| crystal | symmetry | system | method | remark | result | measured |
|---|---|---|---|---|---|---|
| (20-25)-oriented Ni2Si3 surface | P63/mmc | no spin | r2SCAN meta-GGA | - | specific surface energy 1.7 J m-2 | - |
| Pt3Ge2 | Cmcm | - | r2SCAN meta-GGA | - | V/N 16 Å³ per atom | Pt3Ge2 (Pnma): volume = 15.83 Å³/atom (diffraction) |
| HgCd5S3Se3 | P3m1 | - | DFT (PBEsol) | - | lowest zone-centre optic mode frequency (negative when imaginary) 19.63 1/cm | - |
| BaYCuTe3 | Cmcm | point defect V(Ba) | r²SCAN+rVV10 with HSE06 band edges | - | (0/1-) charge transition level above the VBM 0.02 eV; (0/1-) charge transition level below the CBM 1.14 eV; (1-/2-) charge transition level above the VBM 0.09 eV; (1-/2-) charge transition level below the CBM 1.07 eV | - |
| CuGaSeTe | Cc | - | DFT (PBEsol) | without LO-TO splitting | highest Γ-point phonon frequency 233 1/cm | - |
| NaCa2TcH6 | Fm-3m | - | r2SCAN meta-GGA | - | highest NQR transition frequency for H 0.061 MHz | - |
| RbPt3AlO8 | Cm | - | r²SCAN + spin-orbit coupling | - | r2SCAN gap with SOC 1.54 eV | - |
| Tl2SiS3 | C2/m | - | r²SCAN+rVV10 | - | silicon electric field gradient (Vzz) -2.45 ×10²¹ V/m²; ηQ(Si) 0.98 | - |